crystal  space group  system  functional  remark  result  expt.
LaAuO3  Pbcm  holes  HSE06+SOC  -  thermoelectric power (TEP) at 300 K with doping of 1e+18 per cubic centimetre 683 μV/K; thermoelectric power (TEP) at 300 K with doping of 1e+19 per cubic centimetre 485 μV/K; thermoelectric power (TEP) at 300 K with doping of 1e+20 per cubic centimetre 291 μV/K; thermoelectric power (TEP) at 300 K with doping of 1e+21 per cubic centimetre 120 μV/K  -
tetragonal MnZnCu2S4  I-42m  -  r2SCAN meta-GGA  -  shear modulus 21.3 GPa; elastic modulus (E) 58.5 GPa; Poisson's ratio (μ) 0.37; mass density 4.20 g/cm3; incompressibility K 75.8 GPa; universal elastic anisotropy index 1.4  -
rhombohedral ZnBa3O4  R-3c  temperature: 900, bands: hse06, carriers: holes, doping: 19  AMSET without the carriers' screening of phonons (r²SCAN's bands fitted to HSE06's, with spin-orbit coupling)  -  Seebeck coefficient calculated with AMSET at 900 K and a hole concentration of 10¹⁹ cm⁻³ 593 μV/K; maximum p-type power factor at 900 K from AMSET 2.6 μW/(cm K²); p-type PF_max (AMSET, best axis, 900 K) 2.7 μW/(cm K²); AMSET p-type PF_best/PF_worst at 900 K and the optimal doping for the best axis 1.3; maximum p-type thermoelectric figure of merit at 900 K (assumed κ_L) 0.21  -
tetragonal Al4Ti2Sc  I4/mmm  -  r²SCAN+rVV10  -  cell volume per atom 17.4 Å³/atom  -
orthorhombic TaBa2As3  Cmcm  -  r²SCAN+rVV10  -  maximum phonon wavenumber 260 cm-1  -
vaterite CaCO3 (C2 model)  -  (30-1) surface  r2SCAN meta-GGA  -  surface ionization potential 6.18 eV  -
Zr4IrAg  P4/mmm  -  r2SCAN meta-GGA  -  unscreened Drude plasma frequency ħω_p 3.51 eV; minimum Drude plasma frequency over polarization directions 2.30 eV; lowest plasmon energy ħω_pl 12.75 eV; negative of the ratio of the real to the imaginary part of the permittivity at 633 nm 0.02; absorptance averaged over the solar spectrum in the opaque limit 39 %; daylight transmission at 10 nm thickness 18 %  -
LiZr3Ir4  I4/mmm  -  r2SCAN meta-GGA  -  resistivity × MFP, worst axis 26.4 ×10⁻¹⁶ Ω m²  -
(211) tetragonal GaKTe2 surface  I-42d  -  r²SCAN+rVV10  -  E_surf 0.37 J m-2  -
monoclinic Ti2La2SiO9  C2/m  -  r2SCAN meta-GGA  -  minimum matching area on Si(111) within 2% lattice mismatch 128 Å²; strain ε at the optimal simple lattice match with Si(111) 16.1 %  -
sinoite (Si2ON2)  -  Si-site Ti  r²SCAN with HSE06 band edges  -  emission bandwidth at 300 K for hole capture by a center of charge -1 0.74 eV  -
monoclinic AuS  P21/c  -  vdW-DF3-opt2  -  bulk modulus 51 GPa  -
triclinic C24H36N2O6  P-1  -  r2SCAN meta-GGA  -  E_g (r2SCAN, no SOC) 3.04 eV  -
InAsTe3  P21/m  at 300 K  r²SCAN+rVV10  -  median velocity of phonons carrying heat along the best-conducting direction 1.2 km/s; median relaxation time of heat-carrying phonons along the highest-κ direction 6.9 ps  -
trigonal TiULaO6  P-31c  -  r²SCAN+U  -  theoretical E_gap 2.14 eV  -
cubic RuTiBa2O6  Fm-3m  -  r2SCAN meta-GGA  -  d_NN(Ti–O) 1.99 angstrom; d_NN(Ru–O) 2.01 angstrom; d_NN(Ba–O) 2.83 angstrom  -
tetragonal ZnPtRhZr  I-4m2  -  r2SCAN meta-GGA  -  optical absorption per unit volume of a small spherical particle in water between 400 and 700 nm 13 μm²/μm³; optical absorption per unit volume of a small spherical particle in water between 700 and 1350 nm 4.4 μm²/μm³  -
orthorhombic Cr3Y2O12  Fddd  -  r2SCAN meta-GGA  -  E_f -2.48 eV/atom  -
P4/mmm TiAl (101)/Fd-3m PrPt2 (111) stack  -  -  r²SCAN+rVV10  -  work of separation 3.22 J m-2; shortest nearest-neighbor distance across the interface 2.58 angstrom; contact potential difference Φ(TiAl) − Φ(PrPt2) 0.449 eV  -
hexagonal GaMgY  P-62m  hole-type charge carriers  r²SCAN+SOC  The undoped crystal's own electrons and holes change the coefficient by 10 μV/K or more up to 10²⁰ per cm³ at 300 K, up to 10²¹ at 600 K and up to 10²¹ at 900 K, and the second set's often at heavier doping and lower temperature too. Those values, of which some even have their sign reversed, hang on the overlap, and on giving electrons and holes the same relaxation time. r2SCAN can close a real gap. HSE06 gives these bands no gap  thermoelectric power (TEP) at 300 K with doping of 1e+18 per cubic centimetre -16 μV/K; thermoelectric power (TEP) at 300 K with doping of 1e+19 per cubic centimetre -16 μV/K; thermoelectric power (TEP) at 300 K with doping of 1e+20 per cubic centimetre -14 μV/K; thermoelectric power (TEP) at 300 K with doping of 1e+21 per cubic centimetre 25 μV/K  -
spinel Sc2MnSe4  -  at a temperature of 300 K  r2SCAN meta-GGA  -  median phonon MFP for thermal transport 110 nm; v_median of heat-carrying phonons 2.2 km/s; thermal-conductivity-weighted median phonon lifetime 38 ps  -
Rb2SeF6  P-3m1  -  HSE06 hybrid DFT  -  theoretical E_gap 5.42 eV  -
hexagonal SnZnLa  P63/mmc  -  r2SCAN meta-GGA  -  thermal pressure coefficient along the a axis at 300 K 2.3 MPa/K; temperature derivative of thermal pressure in the b direction at 300 K 2.3 MPa/K; c-axis thermal pressure coefficient at 300 K 2.2 MPa/K  -
gamma-Ni3Mo  -  -  DFT (PBEsol)  -  cell volume per atom 11.4 Å³/atom  volume = 11.90 Å³/atom (diffraction)
monoclinic Y5Lu11O24  C2  -  r2SCAN meta-GGA  -  maximum longitudinal piezoelectric coefficient e_33* 0.03 C/m2; max. longitudinal piezo coefficient d 0.1 pC/N; highest shear-mode piezoelectric charge coefficient 0.3 pC/N; hydrostatic charge coefficient d_h (absolute value) 0.1 pC/N; maximum longitudinal g coefficient 1.1 mV m/N; largest electromechanical coupling k_t² 0.0 %  -
Hf3Fe2Rh  P4/mmm  -  r2SCAN meta-GGA  -  resistivity × MFP, worst axis 14.5 ×10⁻¹⁶ Ω m²; degree of spin polarization of the current 56 %  -
monoclinic Lu2O4  C2/m  -  r2SCAN meta-GGA  -  cell volume per atom 12.1 Å³/atom  -
rhombohedral Cs6Na2MnW6O24·12H2O  R-3m  -  r²SCAN+U+rVV10  -  theoretical E_gap 3.02 eV  -
triclinic C27H28AsI2PPd  P1  -  r²SCAN+rVV10 shifted to the HSE06 gap  -  static refractive index n(0) 1.91; ε_∞ 3.64; refractive index at a wavelength of 589 nm 2.00; optical birefringence (λ → ∞) 0.124; Δn(589 nm) 0.179; ν_d 9.7  -
tetragonal Al2Ag5Mg  I4/mmm  -  r2SCAN meta-GGA  -  spectral position of the reflectivity minimum 690 nm; reflectivity at the dip 60 %  -
Zr2Cu4As5  I4/mmm  -  r2SCAN meta-GGA  -  reflectance at 450 nm 49 %; reflectance at 550 nm 53 %; reflectance at 633 nm 56 %; reflectance at 650 nm 57 %  -
Li2Cr3NbO8  P63mc  -  HSE06 hybrid DFT  -  theoretical minimum direct band gap 3.54 eV  -